First-principles data

* Zn4Se3S [R3m]: Boltzmann equation in r2SCAN relative coherence contribution to the lattice thermal conductivity at 300 K (BTE, r2SCAN) 2.00 %, ratio of maximum to minimum directional lattice thermal conductivity at 300 K from the Boltzmann transport equation with the r2SCAN functional 1.12, lattice thermal conductivity along the least conductive direction at 300 K (BTE, r2SCAN) 14.33 W/m·K, mean relative phonon linewidth at 300 K (BTE, r2SCAN) 1.40 %, average lattice thermal conductivity at 300 K (r2SCAN) 15.44 W/m·K
* Er2SeS2 [Immm]: Boltzmann equation in r2SCAN+rVV10 relative coherence contribution to the lattice thermal conductivity at 300 K (BTE, r2SCAN) 1.23 %, ratio of maximum to minimum directional lattice thermal conductivity at 300 K from the Boltzmann transport equation with the r2SCAN functional 1.82, lattice thermal conductivity along the least conductive direction at 300 K (BTE, r2SCAN) 4.59 W/m·K, mean relative phonon linewidth at 300 K (BTE, r2SCAN) 1.66 %, average lattice thermal conductivity at 300 K from the Boltzmann transport equation with r2SCAN 6.84 W/m·K, mean phonon thermal conductivity κph at 300 K and 20 nm grain size calculated using r2SCAN with van der Waals corrections 2.32 W/m·K
* NpRb2O4 [I4/mmm]: Boltzmann equation in r2SCAN+rVV10 relative coherence contribution to the lattice thermal conductivity at 300 K (BTE, r2SCAN) 4.03 %, mean relative phonon linewidth at 300 K (BTE, r2SCAN) 2.49 %
* α-BeH2: Boltzmann equation in r2SCAN relative coherence contribution to the lattice thermal conductivity at 300 K (BTE, r2SCAN) 3.90 %, ratio of maximum to minimum directional lattice thermal conductivity at 300 K from the Boltzmann transport equation with the r2SCAN functional 1.52, lattice thermal conductivity along the least conductive direction at 300 K (BTE, r2SCAN) 11.18 W/m·K, mean relative phonon linewidth at 300 K (BTE, r2SCAN) 2.87 %, average lattice thermal conductivity at 300 K (r2SCAN) 14.5 W/m·K
* half-Heusler NiScSb: Boltzmann equation in r2SCAN relative coherence contribution to the lattice thermal conductivity at 300 K (BTE, r2SCAN) 0.35 %, ratio of maximum to minimum directional lattice thermal conductivity at 300 K from the Boltzmann transport equation with the r2SCAN functional 1.00, lattice thermal conductivity along the least conductive direction at 300 K (BTE, r2SCAN) 14.38 W/m·K, mean relative phonon linewidth at 300 K (BTE, r2SCAN) 0.47 %, average lattice thermal conductivity at 300 K from the Boltzmann transport equation with r2SCAN 14.38 W/m·K; vs measured: thermal conductivity 8.1 W/(m K) (295 K, measured total)
* Cd4Ge2O10 [Imm2]: Boltzmann equation in r2SCAN relative coherence contribution to the lattice thermal conductivity at 300 K (BTE, r2SCAN) 25.66 %, lattice thermal conductivity anisotropy κ_max/κ_min at 300 K (r2SCAN) 1.18, lattice thermal conductivity along the least conductive direction at 300 K (r2SCAN) 1.03 W/m·K, average frequency-normalised phonon broadening at 300 K at the r2SCAN level 7.3 %, average lattice thermal conductivity at 300 K from the Boltzmann transport equation with r2SCAN 1.10 W/m·K
* pseudobrookite-type TiAl2O5: Boltzmann equation in r2SCAN relative coherence contribution to the lattice thermal conductivity at 300 K (BTE, r2SCAN) 6.75 %, lattice thermal conductivity anisotropy κ_max/κ_min at 300 K (r2SCAN) 1.15, lattice thermal conductivity along the least conductive direction at 300 K (r2SCAN) 11.51 W/m·K, average frequency-normalised phonon broadening at 300 K at the r2SCAN level 2.4 %, average lattice thermal conductivity at 300 K from the Boltzmann transport equation with r2SCAN 12.39 W/m·K; vs measured: thermal conductivity 2 W/(m K) (tialite, ceramic, sintered at 1500 C, density only 2.9-3.0 g/cm3)
* MgGeAs2 [I-42d]: Boltzmann equation in r2SCAN relative coherence contribution to the lattice thermal conductivity at 300 K (BTE, r2SCAN) 0.97 %, lattice thermal conductivity anisotropy κ_max/κ_min at 300 K (r2SCAN) 1.12, lattice thermal conductivity along the least conductive direction at 300 K (r2SCAN) 15.24 W/m·K, average frequency-normalised phonon broadening at 300 K at the r2SCAN level 0.6 %, average lattice thermal conductivity at 300 K from the Boltzmann transport equation with r2SCAN 15.85 W/m·K